First-principles data

According to HSE06 hybrid DFT, Hᵢ in LiTaO₂ (P6₃/mmc, #194) has a charge-state transition level (+/-) referenced to the VBM of 1.81 eV and a charge-state transition level (+/-) under the CBM of 0.89 eV. According to r²SCANh, Ba₂MgS₂Br₂ (I4/mmm, #139) (biaxially strained by +1.2% in the (001) plane) has a calculated smallest direct gap of 4.000 eV. At the DFT-LDA level, Ni3Sn-type Mn₃Sn (remark: doubtful: it includes the strain energy of another functional's geometry) shows a formation energy from the elements of 0.43 eV atom⁻¹. According to HSE06 hybrid DFT, Ti₂Co₃Al₃ (P4mm, #99) has an electronic density of states near the Fermi level (within about 0.4 eV) of 0.395 states/eV per atom. At the r2SCAN meta-GGA level, CuFe₂Rh₃S₈ (R3m, #160) shows a Vzz(Cu) of -0.99 ×10²¹ V/m², an asymmetry parameter η of the Cu EFG tensor of 0.00, a magnitude of CQ(Cu) of 5.24 MHz, a highest pure quadrupole resonance frequency of copper of 2.62 MHz, a Vzz(Rh) of -3.40 ×10²¹ V/m² and an asymmetry parameter η of the Rh EFG tensor of 0.09. According to MACE-MPA-0 (machine-learned potential), YScIn₂N₄ (C2/m, #12) (biaxially strained by +1.2% in the (001) plane) has an E_strained − E_unstrained of 2.660 meV atom⁻¹ and an average in-plane stress (tensile positive) of 2.652 GPa. At the r2SCAN meta-GGA level, Y₂Pt₂Ge (C2/c, #15) shows a reflectivity (450 nm) of 41 %, a reflectivity (550 nm) of 52 %, a reflectivity (633 nm) of 52 % and a reflectivity (650 nm) of 53 %. According to r2SCAN meta-GGA, LiAlW2Si3N8 (P63/mmc) has a magnetic moment per atom of 0.00 μ_B/atom. At the r²SCAN+rVV10 level, tetragonal InGaAs₂(100) [zincblende (110)] on trigonal Mg₃Sb₂(0001) shows an ideal work of separation (W_sep) of 0.916 J m⁻², a shortest distance across the interface of 2.55 Å and an interface dipole barrier of 1.23 eV. At the r2SCAN meta-GGA level, Y₂RhAs (Amm2, #38) shows a Vzz(Rh) of 8.08 ×10²¹ V/m², an asymmetry parameter η of the Rh EFG tensor of 0.20, a Vzz(As) of -6.89 ×10²¹ V/m², an asymmetry parameter η of the As EFG tensor of 0.16, a magnitude of CQ(As) of 51.8 MHz and a highest pure quadrupole resonance frequency of arsenic of 26.0 MHz. At the PET-OMAD-S (machine-learned potential) level, SrCa2Sb2 (P-3m1) shows a G_Hill of 16.05 GPa, an isotropic Young's modulus in the Voigt–Reuss–Hill (VRH) scheme of 41.00 GPa, an elastic stiffness coefficient c11 of 58.09 GPa, an elastic stiffness coefficient c12 of 22.71 GPa, an elastic stiffness coefficient c13 of 25.28 GPa and an elastic stiffness coefficient c33 of 29.82 GPa. According to r²SCAN+rVV10, Ag₂CuTeSe₄ (I4̄, #82) has an average imaginary part of the interband relative permittivity (800–2500 nm) of 8.6. According to HSE06 hybrid DFT, UMoO6 (P21/c) has a calculated energy gap of 4.17 eV. According to r²SCAN+rVV10, LiAgPuCl6 (P-31c) has an ab-plane effective electron mass of 22 mₑ. At the Boltzmann equation in r²SCAN level, perovskite potassium zinc fluoride (Pm3̄m, #221) shows a relative coherence contribution to the lattice thermal conductivity at 300 K (r2SCAN) of 12.7 %, a max/min LTC anisotropy at 300 K (DFT-r2SCAN + BTE) of 1.00, a smallest eigenvalue of the κL tensor at 300 K (r2SCAN-BTE) of 3.32 W/(m K), a r2SCAN average phonon linewidth-to-frequency ratio at 300 K of 6.1 % and an isotropic average of the lattice thermal conductivity tensor at 300 K (Boltzmann transport, r2SCAN meta-GGA) of 3.32 W/(m K). When it is measured, the thermal conductivity is 5.5 W/(m K) (295 K). At the r2SCAN meta-GGA level, BaMgPt (P4/nmm, #129) shows a bulk resistivity times mean free path along the axis where the product is largest of 48.6 ×10⁻¹⁶ Ω m². According to r2SCAN meta-GGA, SrMg₂Zn₉ (R3̄m, #166) has a modulus of rigidity of 38.8 GPa, a Young's modulus of 98.2 GPa, a Poisson's ratio of 0.27, a crystallographic density Dx of 5.89 g/cm^3, a bulk modulus under hydrostatic loading of 70.1 GPa and a universal anisotropy of 0.49. According to HSE06 hybrid DFT, silver hexafluorophosphate (AgPF₆) (Fm3̄m, #225) has an electronic part of the relative permittivity (εel) of 1.79, a refractive index n of 1.34, a birefringence of 0.000, a reflectance in the transparent region below the gap of 0.021 and an electronic polarisability of 6.69 Å³ per formula unit. At the r²SCAN0 level, zircon-type holmium orthovanadate shows a bulk modulus B of 155 GPa. Measurements on it find a bulk modulus of 143 GPa (powder, high-pressure X-ray diffraction in argon). According to r²SCAN+U, Ba₂BiMnO₆ (Fm3̄m, #225) has a Vzz(Ba) of 0.06 ×10²¹ V/m², an asymmetry parameter η of the Ba EFG tensor of 0.00, a magnitude of CQ(Ba) of 0.369 MHz, a highest pure quadrupole resonance frequency of barium of 0.184 MHz, a Vzz(Mn) of 0.00 ×10²¹ V/m² and a Vzz(O) of 13.3 ×10²¹ V/m². At the r2SCAN meta-GGA level, Li substituting for Sc in wolframite-type ScNbO4 (P2/c) (1 in 8) shows a net magnetic moment of the simulation cell (spin only) of 2 μ_B and a highest spin magnetic moment among all atomic sites of 0.667 μ_B. According to r2SCAN meta-GGA, LaCuS₂ (Pnma, #62) has an energy separation between the two highest valence bands of 0.00 eV. According to HSE06 hybrid DFT, C4H14Cl4N2Sn (P21/c) has a calculated minimum vertical gap between the valence and conduction bands of 5.09 eV, a calculated band gap including spin-orbit coupling of 5.05 eV and a calculated SOC-corrected minimum direct gap of 5.09 eV. At the r²SCAN+D3(BJ) level, a neutral S vacancy (next to 3 W) in TaWS4 (P-6m2) (24-atom cell) shows an electronic density of states near the Fermi level (within about 0.4 eV) of 0.390 states/eV per atom.